Calculations on Al₂CuTi (space group No. 123) with PBEsol+DMFT yield a Sommerfeld coefficient of 6.736 mJ/(mol K²).

With PBEsol+DMFT, we obtain for La2PdNiSb2 (space group P-6m2) a Sommerfeld coefficient of 6.600 mJ/(mol K²).

With PBEsol+DMFT, we obtain for CoIrGeSi3 (space group Cm) a Sommerfeld coefficient of 4.884 mJ/(mol K²).

Calculations on AlCuNiNb (space group No. 187) with PBEsol+DMFT yield a Sommerfeld coefficient of 5.472 mJ/(mol K²).

With PBEsol+DMFT, we obtain for CoIr₂Zr₄ (space group No. 166) (at 4 GPa) a Sommerfeld coefficient of 24.374 mJ/(mol K²).

With PBEsol+DMFT, we obtain for Ta2MoFe (space group Fm-3m) a Sommerfeld coefficient of 5.196 mJ/(mol K²).

With PBEsol+DMFT, we obtain for CoCr₃ (space group No. 223) (+0.8% uniaxial strain along [001]) a Sommerfeld coefficient of 26.808 mJ/(mol K²).

Calculations on Ni₅Pt (space group No. 189) with PBEsol+DMFT yield a Sommerfeld coefficient of 99.72 mJ/(mol K²).

Calculations on MgCoTi₂ (space group No. 216) (on the lattice of Mn2CoMg) with PBEsol+DMFT yield a Sommerfeld coefficient of 24.704 mJ/(mol K²).

With PBEsol+DMFT, we obtain for MoP (space group No. 63) a Sommerfeld coefficient of 3.104 mJ/(mol K²). Measurements on MoP (P-6m2) find a Sommerfeld coefficient of 2.38 mJ/(mol K²) (from the heat capacity, on a single crystal).

Calculations on a (110) film of NiSe (about 9 Å thick, with S for the outermost Se) with PBEsol+DMFT yield a Sommerfeld coefficient of 15.562 mJ/(mol K²).

With PBEsol+DMFT, we obtain for CuAl2-type NiTa₂ a Sommerfeld coefficient of 7.809 mJ/(mol K²).

Calculations on V3Ir3Ge2Si (space group P-62m) (on the lattice of Nb3Ir3Ge2Si) with PBEsol+DMFT yield a Sommerfeld coefficient of 161.91 mJ/(mol K²).

Calculations on CuCoTi₄ (space group No. 123) (+1% biaxial strain in the (110) plane, other dimensions held) with PBEsol+DMFT yield a Sommerfeld coefficient of 13.938 mJ/(mol K²).

Calculations on a (100) film of W3Al8 (about 13 Å thick ({320} on the underlying tetragonal axes), with Ti for the outermost Al) with PBEsol+DMFT yield a Sommerfeld coefficient of 10.92 mJ/(mol K²).

Calculations on HfRu2Cu (space group P4/mmm) (at 4 GPa) with PBEsol+DMFT yield a Sommerfeld coefficient of 14.200 mJ/(mol K²).

With PBEsol+DMFT, we obtain for TiPt5P (space group P4/mmm) a Sommerfeld coefficient of 10.962 mJ/(mol K²).

With PBEsol+DMFT, we obtain for A15 PdTi₃ a Sommerfeld coefficient of 20.744 mJ/(mol K²).

With PBEsol+DMFT, we obtain for Ir₃CoMo₁₂ (space group No. 202) a Sommerfeld coefficient of 65.18 mJ/(mol K²).

With PBEsol+DMFT, we obtain for Ni₄Co₃Mo (space group No. 139) a Sommerfeld coefficient of 87.60 mJ/(mol K²).

With PBEsol+DMFT, we obtain for NiZrHf₂ (space group No. 123) a Sommerfeld coefficient of 8.696 mJ/(mol K²).

With PBEsol+DMFT, we obtain for RhYPO(100) surface (space group No. 129) (3.9 Å film) a Sommerfeld coefficient of 13.176 mJ/(mol K²).

With PBEsol+DMFT, we obtain for a (001) film of InTi (about 10 Å thick ({10-10} on the underlying hexagonal axes), with Cd for the outermost In) a Sommerfeld coefficient of 12.372 mJ/(mol K²).

Calculations on CrB₃ (space group No. 166) with PBEsol+DMFT yield a Sommerfeld coefficient of 0.356 mJ/(mol K²).

Calculations on NiZn₂Ba (space group No. 160) with PBEsol+DMFT yield a Sommerfeld coefficient of 7.372 mJ/(mol K²).

Calculations on Pd₃Ni₃V₂ (space group No. 69) with PBEsol+DMFT yield a Sommerfeld coefficient of 119.68 mJ/(mol K²).

Calculations on Mn₂HfAs₂ (space group No. 139) (+1% biaxial strain in the (110) plane, other dimensions held) with PBEsol+DMFT yield a Sommerfeld coefficient of 14.525 mJ/(mol K²).

With PBEsol+DMFT, we obtain for RhFe₄Cr (space group No. 216) (+1.5% biaxial strain in the (001) plane) a Sommerfeld coefficient of 143.16 mJ/(mol K²).

With PBEsol+DMFT, we obtain for VZrSe₃Te (space group No. 156) a Sommerfeld coefficient of 34.566 mJ/(mol K²).

With PBEsol+DMFT, we obtain for AgFe₂La₂ (space group No. 65) a Sommerfeld coefficient of 36.845 mJ/(mol K²).

With PBEsol+DMFT, we obtain for GaNb₂Hf₂ (space group No. 139) a Sommerfeld coefficient of 11.760 mJ/(mol K²).

With PBEsol+DMFT, we obtain for ZrCo6P4 (space group P-6m2) (+2.4% biaxial strain in the (10-10) plane) a Sommerfeld coefficient of 26.91 mJ/(mol K²).